Task: estimate the DFT (r2SCAN) result for Zr3Mn2S8 (C2/m).
Answer: calculated smallest direct gap 0.66 eV

Task: estimate the DFT (r2SCAN) result for SrB2PbO6 (R-3) (+3% biaxial strain in the (0001) plane, other dimensions held).
Answer: ΔE vs. the undeformed cell 18.09 meV atom⁻¹ and average in-plane stress (σ_xx + σ_yy)/2 (tensile > 0) 7.525 GPa

Q: What does HSE06+SOC give for NbO2 (I41/a)?
A: The conductivity-to-relaxation-time ratio (undoped, a direction, 900 K) is 0.0090 ×10¹⁸ per Ω m s and the relaxation-time-normalized electrical conductivity of the undoped crystal parallel to the c axis at 900 K is 0.0065 ×10¹⁸ per Ω m s.

Q: What does r2SCAN+SOC give for Co2LaAs2 (P4/nmm)?
A: The spin part of the magnetisation is 0.14 T.
Experimentally, Co2LaAs2 (I4/mmm) has a saturation moment per atom of 0.2 μB (single crystal, 2 K, magnetization against field).

Q: What does DFT (r2SCAN) give for Rh3Ce2Ge5 (Ibam)?
A: The V/N is 18.4 A^3/atom.

Q: What does r2SCAN shifted to the HSE06 gap give for Cu4HfS4 (I-42m)?
A: The index of refraction at 589 nm for light polarized perpendicular to the c-axis is 2.86 and the index of refraction for c-polarized light (589 nm) is 2.83.

Task: estimate the r2SCAN+rVV10 result for PuCuNa2Cl8 (P-1).
Answer: V/N 25.6 A^3/atom

Q: What does r2SCAN+rVV10 give for the trigonal CaZn2As2(0001)/PuBr3-type DyCl3(001) interface?
A: The work of interfacial separation is 0.235 J m-2, the shortest nearest-neighbour distance across the interface is 2.74 Å and the interface dipole Δ is 0.397 eV.

Q: What does LDA (VWN) give for Mg3Au2Ag (P4/mmm)?
A: The calculated energy band gap is 0.00 eV.

Task: estimate the DFT (r2SCAN) result for InAlS3 (P61) (remark: without LO-TO splitting).
Answer: highest phonon wavenumber at q = 0 (without LO–TO splitting) 478 cm^-1

Task: estimate the r2SCAN+rVV10 result for RhAg5Br12 (C2/m).
Answer: net magnetization 0.095 T and spin polarisation at the Fermi level -57 %

Q: What does r2SCAN and r2SCAN+rVV10 give for Al2MgTe4 (I-4) (remark: signs depend on the cell's orientation)?
A: The optical-phonon contribution to the Pockels tensor element r41 is -0.29 pm/V, the optical-phonon contribution to the Pockels tensor element r63 is 0.07 pm/V, the optical-phonon contribution to the Pockels tensor element r13 is 0.04 pm/V and the optical-phonon contribution to the Pockels tensor element r51 is -0.06 pm/V.

Q: What does DFT (r2SCAN) give for NbMg2BO6 (Pnma)?
A: The ΔE_f is -2.94 eV/atom.

Q: What does HSE06+D3(BJ) give for PtSSe (R3m) (R3m-ordered, unlike-pair fraction 50%) (remark: doubtful: it includes the strain energy of another functional's geometry)?
A: The relative energy vs. the R-3m ordering with 25% heteroatomic pairs is -1.288 meV atom⁻¹.

Task: estimate the DFT (r2SCAN) result for NbO5As (P4/n) (at a temperature of 600 K).
Answer: cubic anharmonic force as a percentage of the harmonic force at classical thermal displacements 20, 4ph percentage of the scattering rate of heat-carrying modes 12 and wave-like tunneling share of κ_L in percent 10

Task: estimate the BEEF-vdW result for a film, in (10-10) orientation, of CuRh3Ti2 (approximately 7 Å thick, {211} in cubic notation, with gold replacing the outermost copper).
Answer: work function Φ 4.46 eV